crystal & symmetry & case & method & atomic volume [Å3/atom] & measured \\
\hline
GeSi₆C & Amm2 & +0.75% strain applied along the [001] axis & PET-MAD-S 1.6 (machine-learned potential) & 18 & - \\
rock-salt lanthanum monoxide & Fm3̄m & - & DFT (r2SCAN) & 17 & - \\
CaGdO2 & R-3m & - & DFT (r2SCAN) & 14 & - \\
MgGaAlS₃Se & P1 & - & hybrid DFT (HSE06) & 23 & - \\
paratellurite (tellurium dioxide) & - & - & r²SCANh & 15 & volume = 14.66 Å³/atom (diffraction) \\
bismuth tantalate & Cm & - & DFT (r2SCAN) & 15 & BiTaO4 (Pnna): volume = 13.72 Å³/atom (diffraction) \\
K₂ZrS₃ & Cmcm & - & r²SCAN+rVV10 & 28 & - \\
Cs4MnAs2Cl12 & R-3m & - & r²SCAN+U+rVV10 & 29 & - \\
TiTa6W5 & Immm & - & DFT (r2SCAN) & 17 & - \\
Zr3In & P63/mmc & - & PET-OMAD-S (machine-learned potential) & 22 & Zr3In (Pm-3m): volume = 22.18 Å³/atom (diffraction) \\
AlGa₃S₄Cl₄ & Cm & - & r²SCAN+D3(BJ) & 24 & - \\
Fe₂AlSn & P4/mmm & - & DFT (r2SCAN) & 15 & - \\